compound	symmetry	case	functional	remark	result	experiment
BaBeBr4	Pnna, no. 52	-	HSE06	-	calculated least direct gap 5.78 eV; calculated band gap with spin-orbit coupling 5.73 eV	-
CaAl2F8	C2/c, no. 15	-	HSE06	-	calculated least direct gap 9.90 eV; calculated band gap with spin-orbit coupling 9.78 eV	-
Ca3Ta2O8	I41/a	-	HSE06	-	calculated least direct gap 5.89 eV; calculated band gap with spin-orbit coupling 5.86 eV; density 5.91 g/cm³; energy above competing phases 19 meV/atom	-
RbMnScS3	Cmcm	-	HSE06	-	calculated least direct gap 2.82 eV	-
Cs2LiMo3F12	R-3m, no. 166	-	HSE06	-	calculated least direct gap 3.96 eV	-
MnGeO4	I4_1md, no. 109	-	HSE06	-	calculated least direct gap 2.82 eV; calculated band gap with spin-orbit coupling 2.45 eV	-
K2ZnV2O7	P-42_1m, no. 113	-	HSE06	-	calculated least direct gap 4.87 eV	-
Mg2Ga4Si5O18	Cccm, no. 66	-	HSE06	-	calculated least direct gap 6.08 eV	-
Rb2CuPd2S4	Fmmm, no. 69	-	HSE06	-	calculated least direct gap 1.47 eV	-
IrSb2	P21/c	-	HSE06	-	calculated least direct gap 1.07 eV; calculated band gap with spin-orbit coupling 0.81 eV; calculated least direct gap with spin-orbit coupling 1.10 eV	band gap = 0.98 eV (polycrystal, from high-temperature transport measurements)
CsCuZnTiS4	P2, no. 3	-	HSEsol	-	calculated least direct gap 2.46 eV; calculated band gap with spin-orbit coupling 2.01 eV; density 3.37 g/cm³; energy above competing phases 82 meV/atom	-
Cs2Pb2Cl5F	Amm2, no. 38	-	HSE06	-	calculated least direct gap 3.27 eV; calculated band gap with spin-orbit coupling 2.15 eV; calculated least direct gap with spin-orbit coupling 2.17 eV	-
MoNSeO7	P-1, no. 2	-	r²SCAN+rVV10	-	calculated least direct gap 1.89 eV	-
Ca4BiNSe	Cmcm	-	HSE06	-	calculated least direct gap 1.78 eV; calculated band gap with spin-orbit coupling 1.10 eV; calculated least direct gap with spin-orbit coupling 1.37 eV	-
Na2EuMgSb2	Pmc21	-	r²SCAN+rVV10	-	calculated least direct gap 0.18 eV; calculated band gap with spin-orbit coupling 0.07 eV	-
Mn5O9F	P1, no. 1	-	r²SCAN+U+rVV10	-	calculated least direct gap 1.00 eV	-
karrooite (magnesium dititanate)	Cmcm, no. 63	structure relaxed at the r²SCAN level	GLLB-SC	-	calculated least direct gap 5.06 eV	band gap = 3.6 eV (298 K)
CsCl3	Pnma, no. 62	-	HSE06	-	calculated least direct gap 3.92 eV; calculated band gap with spin-orbit coupling 3.87 eV	-
BaCuIO6	P312	-	HSE06	-	calculated least direct gap 2.87 eV; calculated band gap with spin-orbit coupling 2.82 eV	-
Hf2Pt2SnGe	P-4m2, no. 115	-	HSE06	-	calculated least direct gap 1.35 eV; calculated band gap with spin-orbit coupling 1.23 eV	-
AgHgBr3	P2_1/m, no. 11	-	HSE06	-	calculated least direct gap 2.54 eV	-
Cs3TeF8	I-42m, no. 121	-	HSE06	-	calculated least direct gap 1.51 eV; calculated band gap with spin-orbit coupling 1.42 eV	-
MgCd2As2	P-3m1	-	HSE06	-	calculated least direct gap 0.55 eV; calculated band gap with spin-orbit coupling 0.43 eV	-
K2TbPuTe4	P2/m, no. 10	-	HSE06	4f levels left out	calculated least direct gap 1.89 eV	-
SrNi2TeO6	R3	-	HSE06	-	calculated least direct gap 3.35 eV; calculated band gap with spin-orbit coupling 3.35 eV	-
Ag2Nb3S5F	P6_3cm, no. 185	-	HSE06	-	calculated least direct gap 1.56 eV; calculated band gap with spin-orbit coupling 0.67 eV	-
Mg(ClO2)2·6H2O	P42/nmc	-	HSE06	-	calculated least direct gap 5.12 eV; calculated band gap with spin-orbit coupling 5.12 eV	-
MgPtSe2	Immm, no. 71	-	HSE06	-	calculated least direct gap 1.45 eV; calculated band gap with spin-orbit coupling 0.18 eV; calculated least direct gap with spin-orbit coupling 1.34 eV	-
LiInMo3O8	P3m1, no. 156	-	HSE06	-	calculated least direct gap 2.68 eV; calculated band gap with spin-orbit coupling 2.68 eV	-
tetragonal YLF	-	-	HSE06	-	calculated least direct gap 10.34 eV; calculated band gap with spin-orbit coupling 10.33 eV	optical gap = 10.7 eV (single crystal, reflection spectra), band gap = 10.0 eV (scheelite)
Cu2HfBr6	R-3	-	HSE06	-	calculated least direct gap 3.24 eV; calculated band gap with spin-orbit coupling 2.81 eV; calculated least direct gap with spin-orbit coupling 3.22 eV	-
silver nitrate	R3m, no. 160	-	HSE06	-	calculated least direct gap 4.16 eV; calculated band gap with spin-orbit coupling 3.46 eV	-